Calculated properties

LaCu2 (P6/mmm)
functional: PBE+D3(BJ)
volume per atom: 20 A^3/atom
measured: volume = 20.81 Å³/atom (diffraction)

HfTa3N6 (C2/m, #12)
functional: PBE
volume per atom: 13 A^3/atom

γ-MoC (P-6m2), -1.5% uniaxial strain along [11-20]
functional: PET-OMat-S (machine-learned potential)
volume per atom: 10 A^3/atom

MnScTaO5 (Cmc21, #36)
functional: PBE
volume per atom: 13 A^3/atom

FrTaCl6 (R-3)
functional: HSEsol
volume per atom: 31 A^3/atom

KNiPO4 (potassium nickel phosphate) (Pna21, #33)
functional: r2SCAN+U
volume per atom: 14 A^3/atom
measured: volume = 14.12 Å³/atom (diffraction)

cubic cadmium telluride, +1% biaxial strain parallel to (001)
functional: LAK
volume per atom: 38 A^3/atom
measured: unstrained CdTe (F-43m): volume = 34.01 Å³/atom (diffraction)

Mg2ZnSb2 (P3m1)
functional: r2SCAN+rVV10
volume per atom: 24 A^3/atom